Q: What does VASP (PBEsol) give for 10^16 cm⁻³ Na-doped SnO from growth at 500 °C and anion share 0?
A: The log10 of the holes per cm³ is 19.35, the log10 of the solubility per cm³ is 19.09 and the supersaturation is -0.501 eV.

Q: What does PBEsol give for Pd₂CuIn (space group P3m1) (remark: without LO-TO splitting)?
A: The highest zone-center phonon is 235 cm⁻¹.

Q: What does rev-vdW-DF2 give for Ge₄SSe₂Te (space group Pm) (+1.5% uniaxial strain parallel to [001])?
A: The electron effective mass is 0.25 electron masses.

Task: estimate the PBEsol+DMFT at 600 K result for perovskite KVF₃ (space group Pm-3m) (double counting: following, kelvin: 600).
Answer: magnetic ions' share of the states at the poorer edge of the gap by DMFT, taken as 0 if there is no gap or a wide band sets it 82 %

Q: What does r2SCAN+rVV10 give for RbInSBr2 (space group Cmce)?
A: The formation energy is -1.28 eV per atom.

Task: estimate the r2SCAN result for AlH₂F (space group P4/mmm).
Answer: lowest optical phonon at the zone centre (negative if imaginary) 241.6 cm⁻¹

Q: What does LDA give for Zn₂STe (space group P3m1) (at 1 GPa)?
A: The volume is 22.3 Å³ per atom.

Q: What does r2SCAN+D4 give for (C₃H₆O)(Br₂) (space group C2/c)?
A: The volume is 13.3 Å³ per atom.
Experiment gives (C3H6O)(Br2) (C2/c) a volume of 13.68 Å³/atom (110 K, diffraction).